rhombohedral CdMn₂TiO₆ (R3, rhombohedral), in the unit cell of CdMn₂SnO₆ by r2SCAN meta-GGA (remark: without LO-TO splitting) => highest-frequency Γ mode without LO–TO splitting 614 cm^-1
tetragonal NbAs (I4₁md, tetragonal) by rev-vdW-DF2 (remark: without LO-TO splitting) => highest-frequency Γ mode without LO–TO splitting 261 cm^-1 [measured: highest zone-centre phonon = 275 cm⁻¹ (body-centred tetragonal, non-centrosymmetric (C4v), single crystal, 300 K, Raman spectroscopy)]
trigonal MgPdF₆ (P3̄1c, trigonal) by r2SCAN meta-GGA (remark: without LO-TO splitting) => highest-frequency Γ mode without LO–TO splitting 665 cm^-1
tetragonal Mg₂RhAu₄ (I4/mmm, tetragonal) by PET-OMat-S (machine-learned potential) (remark: without LO-TO splitting) => highest-frequency Γ mode without LO–TO splitting 245 cm^-1